First-principles data

Calculations on a-Ni76Si12W12 with r2SCAN meta-GGA (remark: a learned potential made the glass; some cells are partly ordered) yield a harmonic heat capacity (500 K) of 0.344 J/(g K) and a harmonic heat capacity (600 K) of 0.348 J/(g K). With r2SCAN+rVV10 and r2SCAN, we obtain for monoclinic indium monoselenide (InSe) (space group C2/m) an electron Frohlich coupling of 0.654, an electron polaron binding of 15 meV, an electron polaron mass of 0.27 m_e, a hole Frohlich coupling of 1.11, a hole polaron binding of 26 meV and a hole polaron mass of 0.54 m_e. Calculations on largely disordered CuSr/amorphous Al2O3 with r2SCAN with HSE06 band edges (remark: a learned potential made the glass; doubtful) yield a hole barrier of 5.121 eV. Calculations on orthorhombic Cr2AsN (space group Pmmn) with r2SCAN meta-GGA yield a plasma frequency of 1.14 eV, a rms Fermi velocity of 2.02 ×10⁵ m/s, a resistivity times mean free path of 92.2 ×10⁻¹⁶ Ω m², a lowest plasma frequency of 1.10 eV, a highest plasma frequency of 1.22 eV and a resistivity times mean free path along best axis of 83.4 ×10⁻¹⁶ Ω m². Calculations on monoclinic LaBiO4 (space group P2_1/c) with r2SCAN shifted to the HSE06 gap yield a calculated onset above band gap of 0.32 eV, an onset of direct absorption at 10 per μm of 2.92 eV, a direct absorption at 589 nm of 0.00 per μm and an efficiency of an ideal solar cell 0.5 μm thick by direct absorption of 12.8 %. With r2SCAN meta-GGA, we obtain for tetragonal CmMnSbO (space group P4/nmm) a mean electron mass of 2.50 electron masses. With B3PW91, we obtain for trigonal CaMg2P2 (space group P-3m1) a lowest optical phonon at the zone centre (negative if imaginary) of 163.1 cm⁻¹. Calculations on hexagonal KTi3Bi5 (space group P6/mmm) with r2SCAN+rVV10 yield a density of 7.79 g/cm³, an energy above competing phases of -11 meV/atom, a cohesive energy of 3.50 eV/atom and a states at Fermi level of 0.50 per eV per atom. With r2SCAN meta-GGA, we obtain for monoclinic TiPd8Sb2 (space group C2/m) an energy of formation of -0.5 eV per atom. Calculations on C incorporated on the O sublattice (C_{O}) in monoclinic YScO2(O2) (space group Cm) (Wyck. 2a, frac. coords. 0.78 0 0.66) with r2SCAN with HSE06 band edges yield a transition level above valence band (+2/0) of 2.97 eV, a transition level below conduction band (+2/0) of 2.48 eV, a transition level above valence band (0/-1) of 3.75 eV, a transition level below conduction band (0/-1) of 1.70 eV, a transition level above valence band (-1/-2) of 3.93 eV and a transition level below conduction band (-1/-2) of 1.52 eV. Calculations on Ti on Bi's site in Bi4Ti3O12 (space group Pc) (site 2a at 0.45 0.25 0.74, in the growth that favours it most) with r2SCAN with HSE06 band edges yield a formation energy with Fermi level at valence band top (charge 0) of 2.12 eV. Calculations on orthorhombic ScAl14N15 (space group Cmc2_1) with r2SCAN, for one domain at 0 K yield a size of the longitudinal piezoelectric coefficient d along c of 6.7 pC/N. With r2SCAN meta-GGA, we obtain for CuAuO2 (space group C2/m) a mean spins with what they induce (Cu) of 0.30 μB. With r2SCAN meta-GGA, we obtain for orthorhombic Y2SiO4Se (space group Pbcm) a bulk modulus of 117 GPa. Calculations on free holes in delafossite AgScO2 (space group R-3m) with r2SCAN + SOC yield a Seebeck coefficient at 600 K (doping 1e+18 per cm³) of 780 μV/K, a Seebeck coefficient at 600 K (doping 1e+19 per cm³) of 582 μV/K, a Seebeck coefficient at 600 K (doping 1e+20 per cm³) of 385 μV/K and a Seebeck coefficient at 600 K (doping 1e+21 per cm³) of 199 μV/K. Calculations on monoclinic chromium tantalate (CrTaO4) (space group P2/c) with r2SCAN+U yield an energy of formation of -2.9 eV per atom. With r2SCAN meta-GGA, we obtain for monoclinic Ca2AsPO7 (space group Cm) a refractive indices for light polarised (along c) of 1.648, a refractive indices for light polarised (along b) of 1.656 and a refractive indices for light polarised (at θ = 79° from z and φ = 0° from x) of 1.685. With r2SCAN+rVV10, we obtain for monoclinic arsenic trioxide (As2O3) (space group P2_1) an energy above hull of 11 meV/atom, a cohesive energy of 4.22 eV/atom and a density of 4.12 g/cm³. Experimentally, As2O3 (phase not stated) has a cohesive energy of 4.16 eV per atom (heats of formation) and a density of 3860 kg/m³ (293 K). Calculations on orthorhombic K3WO(SH)S3 (space group Pmn2_1) with r2SCAN and r2SCAN+rVV10 (remark: signs depend on the cell's orientation) yield a Pockels coefficient (r13) of -1.75 pm/V, a Pockels coefficient (r51) of -1.13 pm/V, a Pockels coefficient (r42) of 0.97 pm/V, a Pockels coefficient (r23) of -0.91 pm/V and a Pockels coefficient (r33) of 0.01 pm/V. With PET-MAD-S 1.6 (machine-learned potential), we obtain for orthorhombic Cs4H3Br (space group Pmmm) a bulk modulus of 10 GPa. Calculations on C10H14Cd2Cl4CuN4O8 (space group P-1) with HSE06 hybrid DFT yield a calculated least direct gap of 3.90 eV. With r2SCAN meta-GGA, we obtain for orthorhombic LaYAg4 (space group Cmmm) a unscreened plasma energy of free electrons of 3.86 eV, a least unscreened plasma energy over polarisations of 3.60 eV, a lowest plasmon of 10.28 eV, a plasmonic quality −ε1/ε2 at 633 nm of 0.03, a sunlight absorbed by an opaque piece of 45 % and a daylight through a 10 nm film of 26 %. Calculations on interstitial Cu (Cu_{i}) in 1T-titanium disulfide (space group P-3m1) with a hydrogen-like model (on r2SCAN+rVV10's band mass) (remark: a hydrogen-like estimate) yield a defect's donor level, below the conduction-band bottom of 0.00 eV and a defect's deepest level, from the nearer band edge of 0.00 eV. Calculations on Si on Al's site next to Ti on Al's site in wurtzite AlN (space group P63mc) with r2SCAN meta-GGA yield a lowest energy found relative to the nearest pair (charge +2, 4.37 Å apart) of -0.18 eV. With r2SCAN meta-GGA, we obtain for double perovskite barium zinc tungstate an energy of formation of -2.7 eV per atom. With BLYP, we obtain for baghdadite (Ca3ZrSi2O9) a volume of 14 Å³ per atom. In experiments on Ca3ZrSi2O9 (P21/c), the volume is 13.05 Å³/atom (diffraction). With HSE06 hybrid DFT, we obtain for RbAgMoCl6 (space group P312) a sizes of the largest moments within atomic spheres (Mo) of 1.41 μB. With r2SCAN+rVV10, we obtain for trigonal MgZrI6 (space group P-31c) a bulk modulus of 14 GPa. With PET-MAD, harmonic, on a structure that the potential relaxed and DFT didn't, we obtain for trigonal ZnGa2As2 (space group P3m1) a lowest optical phonon at Γ (negative if imaginary) by a learned potential of 6 cm⁻¹, a highest phonon at Γ without the LO shift by a learned potential of 275 cm⁻¹, a lowest phonon among the waves that double the cell (negative if imaginary) by a learned potential of -43 cm⁻¹, a most imaginary phonon (negative, or 0 if there is none) by a learned potential of -43 cm⁻¹ and a top of the phonon spectrum by a learned potential of 283 cm⁻¹. Calculations on monoclinic Cu3InTiS4 (space group P2_1/m) with r2SCAN meta-GGA yield a band centre from the valence band top (filled shells, Ti 3d) of -2.81 eV, an electrons per atom (filled shells, S 3p) of 4.8 and a band centre from the valence band top (filled shells, S 3p) of -3.65 eV. Calculations on PbFCl-type bismuth oxybromide with rev-vdW-DF2 yield a mean electron mass of 0.40 electron masses. Calculations on tetragonal ZrNiCuSi2 (space group I-4m2) with r2SCAN meta-GGA yield a bulk modulus of 171 GPa.